Computed values

formula	space group	case	measured	method	remark	result
Y3Ag3Al8	Immm	-	-	r2SCAN meta-GGA	-	second-order elastic constant C11 155 GPa; second-order elastic constant C12 69.7 GPa; second-order elastic constant C13 46.4 GPa; second-order elastic constant C22 129 GPa; second-order elastic constant C23 63.7 GPa; second-order elastic constant C33 153 GPa
Sn4ZnMg3Sr2	No. 115	-	-	r2SCAN meta-GGA	-	Fermi-level DOS including spin-orbit effects 0.18 per eV per atom
La4CO3	No. 65	-	-	r2SCAN meta-GGA	-	volume-normalized absorption cross section of a small nanosphere in water (400–700 nm) 27 μm²/μm³; volume-normalized absorption cross section of a small nanosphere in water (700–1350 nm) 25 μm²/μm³
Mg2Pd3Sb	P-3m1	-2.4% biaxial strain in the (0001) plane	-	HSE06 hybrid DFT	without LO-TO splitting	highest Γ-point phonon frequency 278 cm-1
MoTi7Ca32N32(011) surface	No. 1	-	-	DFT (PBEsol)	-	surface energy γ 1.0 J m-2
chalcopyrite ZnSiAs2	-	at the r2SCAN geometry	band gap 1.7 eV	r²SCAN with independent particles and HSE06's gap, where absorption reaches 1 per μm	-	calculated Eg^opt 2.16 eV
In2S	P-3m1	-	-	DFT (PBEsol)	-	calculated band gap 0.0 eV
VCu3O4	No. 121	free holes	-	r²SCAN with spin–orbit coupling	The undoped crystal's own electrons and holes change the coefficient by 10 μV/K or more up to 10²⁰ per cm³ at 600 K and up to 10²⁰ at 900 K, and the second set's often at heavier doping and lower temperature too. Those values, of which some even have their sign reversed, hang on the gap, and on giving electrons and holes the same relaxation time. r2SCAN usually makes a gap too narrow. HSE06 gives these bands a gap of 1.79 eV	peak relaxation-time-normalized power factor at 300 K 19 ×10¹⁰ W/(m K² s); peak relaxation-time-normalized power factor at 600 K 25 ×10¹⁰ W/(m K² s); peak relaxation-time-normalized power factor at 900 K 23 ×10¹⁰ W/(m K² s)
ZrCaSb	No. 129	-	-	r²SCAN+rVV10	-	dNN(Zr–Sb) 3.06 Å; dNN(Ca–Sb) 3.18 Å
Cd2SrCl6	No. 162	-	-	a hybrid's calculation of manganese's light (HSE06 ΔSCF on r²SCAN+U's structure, scaled to measurement)	-	Eem(Mn²⁺) 2.026 eV
cubic ZrO2	-	-	ZrO2 (monoclinic, P21/c): highest zone-centre phonon 753 cm⁻¹ (powder, Raman spectroscopy)	vdW-DF3-opt2	without LO-TO splitting	highest Γ-point phonon frequency 565 cm-1
MnFe7Co3Al	Pmm2	(001) surface, slab: large	-	learned potential, on a structure that it relaxed and DFT didn't	-	ΔE_H* (MLFF energy and relaxation, not DFT-relaxed) -0.04 eV; ΔE_N* (MLFF energy and relaxation, not DFT-relaxed) -1.07 eV; ΔΔE_ads(H − N) with both relaxation and energies from a machine-learning interatomic potential and no DFT relaxation 1.02 eV
CoCeO3	No. 63	-	-	r²SCAN+U	-	DOS effective mass md* of the conduction band 38 m₀; Nc at 300 K 5.8e+21 cm⁻³; energy offset of the next same-spin conduction band 0.00 eV; mh* 3.0 m₀; hole DOS effective mass 5.8 m₀; VB effective density of states at 300 K 3.5e+20 cm⁻³
Al2DyLaO6	No. 31	-	-	r2SCAN meta-GGA	-	D_calc 7.09 g cm⁻³; formation energy with respect to competing phases 26 meV per atom
HfSi contact on AlGaAs2(110)	-	-	-	r²SCAN with HSE06 band edges	this method failed a lab check: a barrier's change between two contacts on one III–V crystal; this method failed a lab check: a barrier's change between two nitrides or other such compounds on Si or Ge	n-type Schottky barrier 0.76 eV; p-type Schottky barrier 0.98 eV
Zr4ON3F5	No. 14	-	-	r2SCAN meta-GGA	-	electron band mass 1.10 m₀
Mn2TiV3P6O24(10-11) surface	No. 146	O termination above P, O (out of MnO2), O, O, V, O and P and, on the other side, O termination above PO, MnO (out of MnO2) and O	-	r2SCAN meta-GGA	-	surface energy averaged over both terminations 1.38 J m-2; half the trace of the mean surface stress tensor (tensile positive) 0.9 N/m
Al8As7Sb	No. 8	neutral O interstitial, 48-site supercell	-	r2SCAN meta-GGA	-	maximum change in position of a host atom 0.817 Å
Zr2N	No. 141	-	-	r2SCAN meta-GGA	-	interband contribution to ε2 at 3 eV 13; interband contribution to ε2 at 5 eV 5.4
Zn4Pb3SiAs8	C2	-	-	r2SCAN meta-GGA	-	mean atomic volume 25 Å³/atom
Mg3As2	No. 137	-	Mg3As2 (Pn-3m): volume 22.70 Å³/atom (diffraction)	r2SCAN meta-GGA	-	mean atomic volume 24 Å³/atom
Sn3Ca2O8	No. 186	-	-	r2SCAN meta-GGA	-	% change in a per 1% change in cell volume 0.17; Δc/c (%) per 1% ΔV/V 0.65
WTi3C4	No. 166	-	-	DFT (PBEsol)	-	phonon contribution to the basal-plane electrical resistivity at 300 K 31.57 micro-ohm cm; e-ph resistivity at 300 K (I ∥ c) 25.66 micro-ohm cm; electron-phonon coupling strength λ 0.615; electron mean free path (EMFP) at 300 K 6.253 nm
AgSb4	No. 14	-	-	r²SCAN+rVV10	-	density of states at the Fermi energy 0.33 per eV per atom
tetragonal W5Si3(101)/hexagonal Os(0001) interface	-	-	-	r²SCAN+rVV10	-	work of separation W_sep 5.41 J m-2; minimum distance across the interface d_min 2.46 Å; CPD -0.67 eV
NiY2P	No. 38	-	-	r2SCAN meta-GGA	-	density of states at the Fermi energy 0.63 per eV per atom
Ti2NiGe2	C2/m	-	-	r2SCAN meta-GGA	-	main component Vzz of the EFG tensor at Ni 1.80 ×10²¹ V/m²; asymmetry parameter of the electric field gradient at Ni 0.40; Ni quadrupolar coupling magnitude 7.05 MHz; highest NQR transition frequency for Ni 3.61 MHz
GeSiS3	No. 14	H interstitial	-	HSE06 hybrid DFT	-	charge-state transition level (+1/−1) referenced to the VBM 1.47 eV; charge-state transition level (+1/−1) under the CBM 1.42 eV
CrInBa2N4	No. 2	-	-	r2SCAN meta-GGA	-	formation enthalpy -0.7 eV/atom
HfCo2Si2	No. 139	applied [100]–[001] shear of +2.4%	-	LDA (VWN)	-	N(E) within ~0.2 eV of EF 0.524 states/eV per atom
CrMnN2	No. 194	-	-	r2SCAN meta-GGA	-	Cr quadrupolar coupling magnitude 4.61 MHz; highest NQR transition frequency for Cr 2.49 MHz; main component Vzz of the EFG tensor at N -0.25 ×10²¹ V/m²; asymmetry parameter of the electric field gradient at N 0.08; N quadrupolar coupling magnitude 0.122 MHz; highest NQR transition frequency for N 0.094 MHz
ReCoAs2	No. 194	-	-	MACE-MPA-0 (machine-learned potential)	-	isotropic shear modulus μ (Hill approximation) 43.26 GPa; E_Hill 121.0 GPa; C11 205.9 GPa; C12 178.8 GPa; C13 184.8 GPa; C33 331.1 GPa